| Formula | Symmetry | Method | Remark | Volume [Å³/atom] | experiment |
|---|---|---|---|---|---|
| TaNi3 | Pmmn | r2SCAN | - | 12.0 | volume 12.34 Å³/atom (diffraction) |
| RbCuPuCl5 | C2/c | r2SCAN+rVV10 | - | 29.5 | - |
| VPd2Zn intermetallic | No. 69 | PBEsol | - | 13.9 | - |
| TaAsO5 | No. 85 | SevenNet-0 (machine-learned potential) | - | 13.0 | - |
| Sc3HfPt2 | Pmc21 | r2SCAN | - | 20.2 | - |
| silver pyrovanadate (Ag4V2O7) | No. 61 | PBEsol | it relaxed far from the starting structure | 14.0 | - |
| V2WCr intermetallic | No. 71 | r2SCAN | - | 13.4 | - |
| silver bismuth indium sulfide (AgBi2InS5) | No. 36 | r2SCAN | - | 24.5 | - |
| FeRh2Ga3 intermetallic | No. 123 | r2SCAN | - | 12.9 | - |
| In4NAs3 | No. 25 | PET-OMAD-S (machine-learned potential) | - | 24.5 | - |
| GeTeS | No. 14 | r2SCAN+rVV10 | - | 29.5 | - |
| cesium neptunium oxide (Cs2Np2O7) | No. 55 | r2SCAN+U | - | 19.3 | - |